Computed values

Calculations on Sr2(O2)(OH)2 in C2/m with r²SCAN+rVV10 yield a formation enthalpy of -2.05 eV per atom.
Calculations on GdKS4Sr2 in I4/mmm, tetragonal with r²SCAN yield a largest local moment of 6.97 μ_B, a saturation magnetisation μ_0M_s of 0.00 T and a lowest energy among non-FM spin configurations, referenced to FM of -3 meV per magnetic atom.
Calculations on Au in Fm-3m (+2% biaxial strain in the (001) plane) with PBE yield a ρ0λ within the basal plane of 8.744 10⁻¹⁶ Ω m², a ρ0 × λ (∥ c) of 8.940 10⁻¹⁶ Ω m² and a ⟨σ∥⟩ (tension positive) of 0.072 GPa.
Calculations on MgCdHgS3 in P3m1 with PBEsol yield a volume of 24.3 Å^3/atom.
Calculations on B4Ir4Sn in P4_2/n, tetragonal with r²SCAN yield a volume of 12.8 Å^3/atom.
With GFN1-xTB (tight binding), we obtain for zinc-blende CGe in F-43m, cubic a volume of 12.4 Å^3/atom.
With PBEsol, we obtain for NbO4W(100) surface in Cmmm, orthorhombic (film thickness 10.5 Å) a surface energy γ of 1.65 J m⁻².
Calculations on double perovskite La2CoFeO6 in P21/c with r²SCAN yield a density ρ of 7.00 g/cm3, a ΔE vs. competing phases of 33 meV/atom, an E_coh per atom of 6.09 eV per atom and a DOS(EF) of 0.08 per eV per atom.
Calculations on Ta5GeC4 in R3m with r²SCAN yield a formation enthalpy of -0.59 eV per atom.
Calculations on BaN5Pa2Ti in Immm, orthorhombic (pH: 7) with a Pourbaix diagram (r²SCAN, with tabulated energies of ions and oxides) yield an energy above the Pourbaix hull at pH = 7 and E = 1.23 V of 3.67 eV per atom, a mole fraction of constituent elements other than O and H leached or evolved as gas at 1.23 V, pH 7 of 67 % and a volume of oxygen-bearing solid decomposition products relative to the original volume at 1.23 V and pH 7 of 1.1.
With r²SCAN, we obtain for K3O4Pt2 in Cmcm, orthorhombic a density ρ of 5.86 g/cm3, a ΔE vs. competing phases of -51 meV/atom and an E_coh per atom of 4.02 eV per atom.
With r²SCAN, we obtain for Be2Cr in P6_3/mmc, hexagonal a G of 167.9 GPa and an elastic modulus of 346 GPa.
With PBEsol, at 300 K with vibrations, we obtain for LiNO3 in R-3c, rhombohedral a PBEsol volume at 300 K including vibrational effects of 10.01 Å^3/atom.
Calculations on CaLiN2 in P6_3/mmc, hexagonal with PBE yield a largest local moment of 0.21 μ_B, a saturation magnetisation μ_0M_s of 0.00 T, a modulus of the electron spin polarization P(EF) of 0.0 % and a lowest energy among non-FM spin configurations, referenced to FM of -13 meV per magnetic atom.
With r²SCAN, we obtain for MoTaW2 in P4/mmm a directionally averaged resistivity–mean free path product of 10.47 10⁻¹⁶ Ω m², a ρ0λ within the basal plane of 10.67 10⁻¹⁶ Ω m², a ρ0 × λ (∥ c) of 10.08 10⁻¹⁶ Ω m², a Poisson's ratio (Hill) of 0.306, a longitudinal sound velocity vl (polycrystalline) of 5.198 km s⁻¹ and a transverse sound velocity vt of the polycrystalline aggregate of 2.749 km s⁻¹.
Calculations on Al2Sn in Fm-3m with PBE yield a lowest q = 0 optical phonon frequency ν_opt (minus sign if imaginary) of 164.7 cm⁻¹.
With r²SCAN, we obtain for Cl2FLa in C2/c, monoclinic (ISPIN = 1) a bulk modulus B0 of 48 GPa.
With PBE, we obtain for RbKIBr in R3m a density ρ of 3.08 g/cm3, a ΔE vs. competing phases of 11 meV/atom and an E_coh per atom of 2.72 eV per atom.
With r²SCAN, we obtain for LuRhO3 in Pnma a magnetic moment per atom of 0.00 μB per atom.
With r²SCAN, for one domain at 0 K, we obtain for LiMoNbO6 in R3, rhombohedral an abs(d33) of 8.9 pC/N.
With PBEsol, we obtain for Cd2SeTe in P-4m2, tetragonal (biaxial ε∥ = -0.8%, (001) plane) an a-axis length of 4.423 Å, a cell length c of 6.339 Å, a density ρ of 5.778 g/cm3, a mean nearest-neighbour distance of 2.690 Å, a shortest Se nearest-neighbour distance of 2.659 Å and a largest Se–ligand distance in the first coordination shell of 2.659 Å.
Calculations on the (010) surface of Hf4CN in Cmmm (11.4 Å film) with r²SCAN+rVV10 yield a N(E) within ~0.2 eV of EF of 0.669 states/eV per atom.
With HSE06, we obtain for tetragonal F4PbSn a calculated band gap Eg of 4.32 eV. Experimentally, F4PbSn (fluorite, Fm-3m) has a band gap of 3.5 eV (quenched to room temperature).
With r²SCAN, we obtain for AlLiS4 in P2_1/c, monoclinic a calculated band gap Eg of 1.72 eV.